{"formula": "Cd₄Te₃Se", "sg": "P4̄3m, No. 215", "xc": "DFT (PBE)", "energy of mixing from CdTe and CdSe in the F-43m structure [meV/atom]": 10.06}
{"formula": "Nb2W2Al11", "sg": "C2/m", "xc": "DFT (PBE)", "density [g/cm³]": 6.03, "energy above competing phases [meV/atom]": 24, "cohesive energy [eV/atom]": 4.84, "states at Fermi level [per eV per atom]": 0.46}
{"formula": "Fe₃Mn₄CaO₁₂", "sg": "Im3̄, No. 204", "xc": "r2SCAN+U", "density [g/cm³]": 5.18, "energy above competing phases [meV/atom]": 128, "states at Fermi level [per eV per atom]": 0.14}
{"formula": "Al₂PAs", "sg": "P3m1, No. 156", "case": "+2.4% (0001) biaxial strain", "xc": "GFN1-xTB (tight binding)", "volume [Å³/atom]": 22}
{"formula": "Al₂ScLaO₆", "sg": "R32, No. 155", "xc": "LAK", "mean electron effective mass [m_e]": 2.15}
{"formula": "AlYSi", "sg": "Cmcm, No. 63", "xc": "WC", "remark": "doubtful: it includes the strain energy of another functional's geometry", "formation energy [eV/atom]": -0.7}
{"formula": "Co₂LiSe₄", "sg": "P3̄m1, No. 164", "xc": "PBEsol with the coupling to phonons", "Sommerfeld coefficient γ [mJ/(mol K²)]": 6.51}
{"formula": "W7Mo", "sg": "Pm-3", "xc": "r2SCAN meta-GGA", "electron-phonon coupling constant λ": 0.244, "electrons' mean free path at 300 K [nm]": 12.69}
{"formula": "RbSbB₂O₆", "sg": "Cc, No. 9", "xc": "r2SCAN meta-GGA", "density [g/cm³]": 4.21, "energy above competing phases [meV/atom]": -3, "cohesive energy [eV/atom]": 5.48}
{"formula": "Al₃Ga₄Ni₃", "sg": "Im3̄m, No. 229", "xc": "DFT (PBEsol)", "mean linear thermal expansion at 300 K in the full quasi-harmonic approximation by PBEsol [10⁻⁶/K]": 12.8, "share of the other modes' expansion at 300 K that stiffening modes cancel, by PBEsol [%]": 3}
{"formula": "hexagonal niobium diboride", "case": "under uniaxial strain of +0.5% in the [0001] direction", "xc": "r2SCAN meta-GGA", "lowest optical phonon at the zone centre (negative if imaginary) [cm⁻¹]": 422.5, "resistivity from phonons at 300 K (in the basal plane) [μΩ cm]": 9.969, "resistivity from phonons at 300 K (along c) [μΩ cm]": 10.14, "electron-phonon coupling constant λ": 0.811, "electrons' mean free path at 300 K [nm]": 6.497, "measured": "unstrained NbB2 (AlB2 type, P6/mmm): resistivity = 32 μΩ cm (298 K); unstrained NbB2 (P6/mmm): electron–phonon coupling constant = 0.36 (polycrystal, by McMillan's formula, McMillan formula from calorimetric Tc and Debye temperature); unstrained NbB2 (hexagonal, P6/mmm): resistivity = 32 μΩ cm"}
{"formula": "PbCl2-type barium bromochloride", "sg": "Pnma, No. 62", "xc": "r2SCAN+rVV10", "net magnetic moment [μB/atom]": 0.0}
{"formula": "Tl₃Sr", "sg": "Pm3̄m, No. 221", "xc": "r2SCAN, for the best-conducting or the mean polarisation", "remark": "above a zero of ε1 at 4.43 eV that is too damped to count", "energy of the lowest plasmon for the best-conducting or the mean polarisation [eV]": 9.94}
{"formula": "B2 cobalt monoaluminide", "sg": "Pm3̄m, No. 221", "case": "under an applied pressure of 15 GPa", "xc": "PW91", "density of states within about 0.2 eV of the Fermi level [states/eV per atom]": 0.385, "mean Fermi velocity [10⁵ m/s]": 3.383}
{"formula": "(101̄0) wurtzite aluminium antimonide surface", "case": "3.8 Å thick", "xc": "DFT (PBEsol)", "theoretical smallest direct gap [eV]": 2.034, "measured": "bulk AlSb (cubic): smallest direct gap = 2.3 eV (4.2 K, at the Γ point)"}
{"formula": "Ti₂BiNCl₂", "sg": "P2/m, No. 10", "xc": "r2SCAN meta-GGA", "least plasma energy over polarisations [eV]": 0.35, "share of sunlight that a flat surface absorbs [%]": 44, "plasmonic quality −ε1/ε2 at 633 nm": 0.00, "reflectance at 633 nm [%]": 49, "transmittance of daylight through a film 10 nm thick [%]": 47}
{"formula": "tungsten disulphide", "sg": "R3̄m, No. 166", "case": "gap: HSE06, wavelength: 589, thickness: 500", "xc": "an independent-particle absorption spectrum (r2SCAN+D4, shifted to HSE06's gap)", "remark": "on HSE06's gap", "absorption coefficient at 589 nm [per μm]": 0.00, "limiting solar efficiency of a film 500 nm thick [%]": 12.3, "refractive index at 589 nm": 3.74, "birefringence at 589 nm": 1.277, "measured": "WS2 (P63/mmc): size of the birefringence = 1.31 (roughly, optically negative, for light of 1,550 nm, by spectroscopic ellipsometry, on exfoliated multilayer flakes); WS2 (layered, uniaxial, P63/mmc): refractive index = 2.44 (at 1550 nm, along c, spectroscopic ellipsometry)"}
{"formula": "Mn₂Cs₂O₅", "sg": "I2₁3, No. 199", "xc": "r2SCAN+U", "density [g/cm³]": 4.10, "states at Fermi level [per eV per atom]": 0.08}
{"formula": "MoTlCl₄", "sg": "C2/m, No. 12", "xc": "r2SCAN+rVV10", "volume [Å³/atom]": 25}
{"formula": "CdKP", "sg": "P6̄m2, No. 187", "case": "element: K", "xc": "PBEsol, harmonic", "root-mean-square displacement of K along one axis at 298 K by PBEsol [Å]": 0.155}
{"formula": "BaNi3As3", "sg": "Pm-3n", "xc": "DFT (PBE)", "density [g/cm³]": 6.34, "energy above competing phases [meV/atom]": 64, "cohesive energy [eV/atom]": 4.08, "states at Fermi level [per eV per atom]": 0.75}
{"formula": "BiLaBaSeS₃", "sg": "Pnma, No. 62", "xc": "r2SCAN meta-GGA", "electronic permittivity": 7.56, "lowest optical vibration at Γ [cm⁻¹]": 30, "highest vibration at Γ, with the longitudinal shift [cm⁻¹]": 289, "mean frequency of the polar vibrations [cm⁻¹]": 60}
{"formula": "HfTi₂C₂N", "sg": "I4mm, No. 107", "case": "using the Ti₂VC₂N cell parameters", "xc": "DFT (PBEsol)", "phonon-limited resistivity at 300 K [μΩ cm]": 12}
{"formula": "ScPbF₅", "sg": "P4/nmm, No. 129", "xc": "r2SCAN+rVV10", "net magnetic moment [μB/atom]": 0.0}